Simulation summary

Formula & Space group & System & Functional & Remark & Result & lab value \\
\hline
ilmenite-type zinc metatitanate & - & - & vdW-DF3-opt2 & - & volume 10 Å³ per atom & - \\
Ba3CdAl2Si3 & P-62m, no. 189 & - & r²SCAN & - & largest atomic moment 0.04 μB; magnetisation 0.03 T; size of the spin polarisation at Fermi level 19 %; lead of parallel spins over the best other order 20 meV per magnetic atom & - \\
Cs2NaAsO4 & P21/m & - & GGA-PBE & - & formation energy -1.7 eV per atom & - \\
V6ReHg & Pm-3, no. 200 & - & r²SCAN & - & density 10.15 g/cm³; energy above competing phases 123 meV/atom; cohesive energy 4.54 eV/atom; states at Fermi level 0.78 per eV per atom & - \\
BaLuNbO5 & Amm2, no. 38 & - & HSE06 & - & formation energy -3.1 eV per atom & - \\
CaCdO2 & P4/mmm, no. 123 & - & GGA-PBE & - & calculated band gap 0.4 eV & Cd0.5Ca0.5O (alloy, Fm-3m): optical gap 2.83 eV \\
Li4Pd & I4/m, no. 87 & - & r²SCAN & - & volume 15 Å³ per atom & - \\
In2GaAl2P5 & Cm, no. 8 & (010) plane strained biaxially by -3%, remaining dimensions unchanged & HSE06@PBE & - & calculated band gap 2.1 eV & - \\
lithium zinc iodide (Li2ZnI4) & Pmn21, no. 31 & - & r2SCAN+rVV10, for one domain at 0 K & - & size of the longitudinal piezoelectric coefficient d along c 7.6 pC/N & - \\
ScGaN2 & R-3m, no. 166 & (0001) biaxial strain, ε = +0.5% & GGA-PBEsol & - & bulk modulus 212 GPa & - \\
NaLiS & P4/nmm, no. 129 & - & r²SCAN & without LO-TO splitting & highest zone-center phonon frequency 450 cm⁻¹ & - \\
IrCu2 & I4/mmm, no. 139 & - & GGA-PBEsol & - & elastic Debye temperature 340.5 K & - \\